rock-salt magnesium sulfide (No. 225), +1% uniaxial strain along [001] by DFT-PBEsol → volume 17.5 Å³ per atom; vs expt.: unstrained MgS (Fm-3m): volume 17.61 Å³/atom (diffraction)
Mn4Se3S (No. 160) by DFT-PBE → volume 24.3 Å³ per atom
NbTa2C3 (No. 71) by DFT-PBEsol → volume 11.0 Å³ per atom
InScN2 (No. 160), +1.6% biaxial strain in the (0001) plane by DFT-PBEsol → volume 15.1 Å³ per atom
V2Fe2O5F3 (No. 6) by r2SCAN+U → volume 10.8 Å³ per atom
InAlAg2 (No. 25) by DFT-PBE → volume 19.3 Å³ per atom
AlN (aluminum nitride), +1.5% uniaxial strain along [11-20] by PET-MAD-S 1.6 (machine-learned potential) → volume 10.5 Å³ per atom; vs expt.: unstrained AlN (P63mc): volume 10.43 Å³/atom (diffraction)
WTlRbO4 (No. 12) by DFT-r2SCAN → volume 20.7 Å³ per atom
D022 TiAl3 (I4/mmm), at 9 GPa by DFT-r2SCAN → volume 14.6 Å³ per atom
Li2AuGe (F-43m) by DFT-PBEsol → volume 14.5 Å³ per atom; vs expt.: volume 14.68 Å³/atom (diffraction)
InPb3Te4 (No. 166) by r2SCAN+rVV10 → volume 32.9 Å³ per atom
ZnCa2P2 (No. 139) by PET-OMat-S (machine-learned potential) → volume 26.1 Å³ per atom
PdNiHf4 (No. 125) by DFT-PBE → volume 18.9 Å³ per atom
TiMo2 (I4/mmm) by DFT-PBEsol → volume 15.3 Å³ per atom
Y2Ta3Si2B2 (P21/c) by DFT-PBE → volume 16.2 Å³ per atom
NbP (niobium phosphide) (No. 109), at 12 GPa by DFT-r2SCAN → volume 15.1 Å³ per atom